First-principles data

According to HSE06 hybrid DFT, orthorhombic Y2ZrS5 [Pnma] has a computed band gap of 2.06 eV.

At the DFT-LDA level, cubic calcium hexafluorosilicate [Fm-3m] shows a computed band gap of 7.46 eV.

According to HSE06 hybrid DFT, orthorhombic BaNiPaS3 [Cmcm] has a computed band gap of 0.59 eV.

According to DFT-LDA, hexagonal SrAl6Zn4 [P-6m2] has a computed band gap of 0.00 eV.

At the HISS level, tetragonal silicon arsenide [I4mm] shows a computed band gap of 0.00 eV. As measured, SiAs (C2/m) has a band gap of 1.45 eV (powder, diffuse reflectance).

At the r2SCAN meta-GGA level, MoTe2O7 [P21/c] shows a computed band gap of 3.16 eV.

At the DFT (PBEsol) level, Sn2Cd2SeTe3 [C2/m] shows a computed band gap of 0.00 eV.

According to HSE06 hybrid DFT, hexagonal MgMoN2 [P63/mmc] ((10-10)-plane biaxial strain: -4.5%, cell clamped out of plane) has a computed band gap of 1.33 eV.

According to r2SCAN meta-GGA, tetragonal Ag2PSe4 [I-42m] has a computed band gap of 0.00 eV.

At the HSE06 hybrid DFT level, cubic Gd3InO [Pm-3m] shows a computed band gap of 0.00 eV.

At the r2SCAN0 level, CdCl2 [R-3m] (on the r2SCAN+rVV10 structure) shows a computed band gap of 6.04 eV. In the lab, it shows a band gap of 6.4 eV (single crystal, near-normal-incidence reflectance).

According to HSE06 hybrid DFT, the (100) surface of LaCu3P2 [C2/m] (6.6 Å film) has a computed band gap of 0.00 eV.